{"compound": "GeSiC2", "space_group": "R3m", "method": "HSE12s", "calculated band gap [eV]": 1.06}
{"compound": "YNbO4", "space_group": "P2/c", "system": "-1.2% uniaxial strain along [100]", "experiment": "unstrained YNbO4 (monoclinic fergusonite, C2/c): band gap 4.55 eV (powder, UV-vis diffuse reflectance)", "method": "HSE06", "calculated band gap [eV]": 5.07}
{"compound": "Sn0.738Si0.262O2", "space_group": "P42/mnm", "system": "chemically disordered alloy", "method": "HSE06", "calculated band gap [eV]": 3.19}
{"compound": "Ba3Ga2O6", "space_group": "I4/mmm", "method": "DSH", "calculated band gap [eV]": 3.84}
{"compound": "TaPtSe4", "space_group": "P2/m", "system": "at 1 GPa", "method": "r²SCAN+D3(BJ)", "calculated band gap [eV]": 0.00}
{"compound": "Sn6As2Se3S", "space_group": "C2/m", "method": "HSE06", "calculated band gap [eV]": 0.00}
{"compound": "wurtzite-derived ZnTiN2", "method": "DD-r²SCANH with spin-orbit coupling", "calculated band gap [eV]": 3.67}
{"compound": "C7H6N4S", "space_group": "P-1", "system": "at 0.5 GPa", "method": "HSE06+D3(BJ)", "calculated band gap [eV]": 2.84}